Simulation summary

Task: estimate the r²SCAN with HSE06 band edges result for a Sm antisite on the Rb site (Sm<sub>Rb</sub>) in rhombohedral RbSmO<sub>2</sub> [R-3m] (in the growth limit that most favours this defect) (remark: further charges may be stable).
Answer: formation energy (charge +2, Fermi level at VBM) -4.96 eV and formation energy (charge +1, Fermi level at VBM) -0.75 eV

Task: estimate the r²SCAN+U result for monoclinic YVO<sub>3</sub> [C2/c].
Answer: yttrium electric field gradient (V<sub>zz</sub>) 8.46 ×10²¹ V/m² and quadrupole asymmetry parameter for yttrium 0.84

Q: What does the study of doping limits (r²SCAN+rVV10, against HSE06's band edges) give for hexagonal K<sub>3</sub>Na<sub>2</sub>AuP<sub>2</sub> [P6<sub>3</sub>/mmc]?
A: The E<sub>CBM</sub> − E<sub>pin</sub> for n-type doping is 0.483 eV and the p-type pinning energy relative to the VBM is 0.14 eV.

Q: What does DFT-r2SCAN give for orthorhombic LaGdNi<sub>4</sub>In<sub>2</sub> [Pmm2]?
A: The lanthanum electric field gradient (V<sub>zz</sub>) is -3.81 ×10²¹ V/m², the quadrupole asymmetry parameter for lanthanum is 0.04, the absolute value of the nuclear quadrupole coupling constant of lanthanum is 19.0 MHz, the highest NQR transition frequency for La is 4.06 MHz, the gadolinium electric field gradient (V<sub>zz</sub>) is 5.54 ×10²¹ V/m² and the quadrupole asymmetry parameter for gadolinium is 0.19.

Q: What does r²SCAN+rVV10 give for Cu2ZrSe3 [C2/m]?
A: The volume per atom is 20.7 Å^3/atom.

Q: What does r²SCAN+U+rVV10 give for cubic Cs<sub>2</sub>KMoBr<sub>6</sub> [Fm-3m]?
A: The calculated E<sub>gap</sub> is 3.30 eV.

Q: What does HSEsol give for Sn2Ge3O8 [R-3m]?
A: The volume per atom is 15.5 Å^3/atom.

Task: estimate the DFT-r2SCAN result for MnGa2S4 [I-4].
Answer: heat of formation -0.92 eV/atom

Task: estimate the DFT-HSE06 result for YLi2RbCl6 [R-3].
Answer: calculated min. direct gap 6.85 eV and calculated E<sub>gap</sub> with SO coupling 6.64 eV

Task: estimate the DFT-r2SCAN result for rock-salt LuS.
Answer: absorptive part of the interband relative permittivity at 3 eV 1.7 and absorptive part of the interband relative permittivity at 5 eV 3.2

Task: estimate the r²SCAN+rVV10 result for C26H38N4NiO4 [P-1].
Answer: magnetic moment per atom 0.03 μ_B/atom

Q: What does G0W0 with spin-orbit coupling give for monoclinic ScSe<sub>2</sub> [C2/m]?
A: The calculated E<sub>gap</sub> is 1.33 eV.

Task: estimate the SevenNet-0 (machine-learned potential) result for zinc-blende InN.
Answer: G<sub>H</sub> 49.02 GPa, Young's modulus E in the Hill approximation 128.9 GPa, elastic stiffness constant C<sub>11</sub> 154.9 GPa, elastic stiffness constant C<sub>12</sub> 96.16 GPa, elastic stiffness constant C<sub>44</sub> 69.08 GPa and ν (Hill average) 0.314

Q: What does DFT-r2SCAN give for monoclinic Gd<sub>3</sub>Y<sub>13</sub>O<sub>24</sub> [C2] (evaluated at temperature T = 600 K)?
A: The lattice thermal conductivity along the a axis is 5.0 W/m-K, the κ<sub>lat</sub> (b axis) is 4.9 W/m-K and the c-axis lattice thermal conductivity is 5.0 W/m-K.

Task: estimate the DFT-r2SCAN result for Na4Sc3TcO8 [R-3m].
Answer: magnetic moment per atom 0.00 μ_B/atom

Q: What does HSE06+D3(BJ) give for trigonal Ti<sub>3</sub>Sn<sub>2</sub>S<sub>5</sub>Se<sub>5</sub> [P3m1] (at p = 6 GPa)?
A: The calculated E<sub>gap</sub> is 0.00 eV.

Task: estimate the r²SCAN+U result for the (001) facet of piemontite (Ca<sub>2</sub>MnAl<sub>2</sub>Si<sub>3</sub>O<sub>12</sub>(OH)) (terminated by a half layer of Al over CaO).
Answer: sphere-integrated magnetisation of the outermost manganese atoms 3.29 Bohr magnetons

Task: estimate the r²SCAN shifted to the HSE06 gap result for rhombohedral PdHfF<sub>6</sub> [R-3].
Answer: energy at which direct absorption first reaches 1 per micrometre 4.46 eV, calculated optical absorption onset relative to E<sub>g</sub> 0.03 eV, energy at which direct absorption first reaches 10 per micrometre 4.52 eV, absorption coefficient at 589 nm from direct transitions 0.00 per μm and limiting efficiency of a 0.5-micrometre-thick solar cell based on the direct absorption spectrum 0.0 %

Q: What does r²SCAN with spin–orbit coupling give for monoclinic Ti<sub>3</sub>CrB<sub>4</sub> [Pm]?
A: The orbital magnetic moment of chromium with spins along the b axis is -0.008 Bohr magnetons.

Q: What does DFT-r2SCAN give for a neutral Y vacancy in YVO4 [I41/amd] (Y-rich)?
A: The defect formation energy without geometry optimisation is 17.40 eV and the net moment change is 1 Bohr magnetons.

Q: What does r²SCAN+rVV10 give for a cubic LuRh<sub>2</sub>(100)/orthorhombic AlGaN<sub>2</sub>(100) [wurtzite (11-20)] junction (remark: this method failed a lab check: work of separation)?
A: The work of separation is 2.94 J/m2.

Task: estimate the r²SCAN+rVV10 result for monoclinic PdNb<sub>2</sub>Te<sub>6</sub> [C2/m].
Answer: ⟨d⟩ from the Te site to its 3 NNs 2.796 Å

Task: estimate the DFT-r2SCAN result for Nb2MoCo [P4/mmm] (+3.6% uniaxial strain along [001]).
Answer: calculated E<sub>gap</sub> 0.00 eV

Task: estimate the r²SCAN+rVV10 result for triclinic SeS [P1].
Answer: mean Bader basin volume V<sub>Bader</sub> of Se 27.0 Å3 and mean Bader basin volume V<sub>Bader</sub> of S 24.4 Å3

Task: estimate the r²SCAN+U result for HT-lithium cobaltate.
Answer: first-neighbor distance r(Co–O) 1.92 Å and first-neighbor distance r(Li–O) 2.08 Å

Task: estimate the r²SCAN+rVV10 result for monoclinic Si<sub>2</sub>Bi<sub>2</sub>Se [P2/m].
Answer: heat of formation -0.10 eV/atom

Q: What does r²SCAN with spin–orbit coupling give for trigonal K<sub>2</sub>RhO<sub>2</sub>F [P-3m1]?
A: The VB spin splitting is 0.00 meV, the spin-splitting coefficient α<sub>VB</sub> is 0.00 eV Å, the spin-splitting energy ΔE (CB) is 0.00 meV and the spin-splitting coefficient α for conduction electrons is 0.00 eV Å.

Task: estimate the DFT-PBEsol result for tetragonal CuInSe<sub>2</sub> [P-4m2].
Answer: volume per atom 24.1 Å^3/atom
In the lab, CuInSe2 (I-42d) shows a volume of 24.29 Å³/atom (diffraction).

Task: estimate the DFT-r2SCAN result for rhombohedral ordered ScHf<sub>0.5</sub>Zr<sub>0.5</sub> [R3m].
Answer: volume-normalised absorption cross-section of a small spherical particle in water over 400–700 nm 18 μm²/μm³ and volume-normalised absorption cross-section of a small spherical particle in water over 700–1350 nm 5.2 μm²/μm³

Q: What does DFT-PBEsol give for orthorhombic WRu<sub>2</sub>VC<sub>4</sub> [Pmm2]?
A: The electron-phonon resistivity at 300 K is 16.4 μΩ-cm.

Q: What does DFT-r2SCAN give for tetragonal La<sub>5</sub>Pt<sub>2</sub>Sn [I4/mcm]?
A: The calculated E<sub>gap</sub> is 0.00 eV.

Task: estimate the DFT-r2SCAN result for tetragonal FeZn<sub>2</sub>Ga [I4/mmm].
Answer: mean Bader basin volume V<sub>Bader</sub> of Fe 13.0 Å3, mean Bader basin volume V<sub>Bader</sub> of Zn 13.0 Å3 and mean Bader basin volume V<sub>Bader</sub> of Ga 14.1 Å3